Calculated properties

Task: estimate the r2SCAN meta-GGA result for NbCu [P63/mmc] (remark: doubtful).
Answer: density of electronic states g(E) within roughly 0.2 eV on either side of the Fermi level 0.520 states/eV per atom and average band velocity magnitude at EF 2.998 10⁵ m/s

Q: What does optB86b-vdW give for a two-dimensional crystal of germanium(IV) selenide (GeSe2) [P-3m1] (4 layers)?
A: The energy of cleavage is 0.38 J/m^2.

Task: estimate the PET-OMat-S (machine-learned potential) result for InBNAs [R3m].
Answer: elastic constant C11 327.6 GPa, elastic constant C12 138.3 GPa, elastic constant C13 22.07 GPa, elastic constant C33 167.8 GPa and elastic constant C44 -37.19 GPa

Task: estimate the r2SCAN+rVV10 result for LuYCu2Te4 [P2/m].
Answer: theoretical bandgap 0.40 eV

Task: estimate the r2SCAN meta-GGA result for K2Th2P3F [P-6m2].
Answer: total magnetic moment per atom 0.00 Bohr magnetons per atom

Q: What does r2SCAN meta-GGA give for caesium triborate (CsB3O5) [Fdd2]?
A: The cell volume per atom is 14.5 Å^3/atom.
Experimentally, CsB3O5 (P212121) has a volume of 13.35 Å³/atom (diffraction).

Task: estimate the r2SCAN meta-GGA result for Na5Li [P-6m2].
Answer: total magnetic moment per atom 0.00 Bohr magnetons per atom

Q: What does r2SCAN+rVV10 give for EuCuAs [P63/mmc]?
A: The total magnetic moment per atom is 2.33 Bohr magnetons per atom.
In the lab, EuCuAs (P63/mmc) shows a saturation moment per atom of 2.333 μB (hexagonal Ni2In-type, single crystal, in a saturating field, 2 K, vibrating sample magnetometry).